## Li2SiSe3 (Cc)
DFT-r2SCAN results
lowest optical phonon at the zone centre (negative if imaginary): 60.63 cm⁻¹
mean electronic relative permittivity: 4.688
long-wavelength refractive index (mean over directions): 2.165

## FrAuSe (100) (Cmcm), t_film = 7.3 Å
DFT-HSE06 results
theoretical band gap: 2.5 eV

## BaMg2LaFe (P4/mmm), +2% biaxial strain in the (001) plane, other dimensions held
DFT-r2SCAN results
theoretical band gap: 0.0 eV

## La2Ni3 (P21/c), no spin
DFT-r2SCAN results
energy of formation: -0.3 eV per atom

## La2Ni2Ga (C2/c)
DFT-r2SCAN results
plasma frequency: 2.63 eV
rms Fermi velocity: 2.78 ×10⁵ m/s
resistivity times mean free path: 21.2 ×10⁻¹⁶ Ω m²
lowest plasma frequency: 2.54 eV
highest plasma frequency: 2.76 eV
resistivity times mean free path along best axis: 19.1 ×10⁻¹⁶ Ω m²

## MgCo2(PO4)2 (P21/c), (010) surface, ending in half a plane of Mg over O
r2SCAN+U results
moment within spheres of topmost atoms (Co): 2.45 μB

## 6H-Ba3HoRu2O9
DFT-r2SCAN results
rms displacement at 298 K (O, c): 0.093 Å
rms displacement at 298 K (O, perpendicular to c): 0.096 Å

## YTaO4 (Cmc2_1)
DFT-HSE06 results
energy of formation: -3.3 eV per atom
lab value: YTaO4 (M' monoclinic, P2/c): formation enthalpy -2067 kJ/mol (powder, 298 K, oxide melt solution calorimetry with literature oxide enthalpies)